Tables give the atomic electron affinity of gold as 223 kJ/mol. The atomic electron affinity of the aluminum atom is 42 kJ/mol. Tables give the atomic electron affinity of tellurium as 190 kJ/mol. The atomic electron affinity of the iodine atom is 295 kJ/mol. The atomic electron affinity of the fluorine atom is 328 kJ/mol. The measured atomic electron affinity of niobium is 89 kJ/mol. Tables give the atomic electron affinity of ruthenium as 101 kJ/mol. What is the atomic electron affinity of sodium? It is 53 kJ/mol. Europium has an atomic electron affinity of 11 kJ/mol. For osmium, the atomic electron affinity is 104 kJ/mol.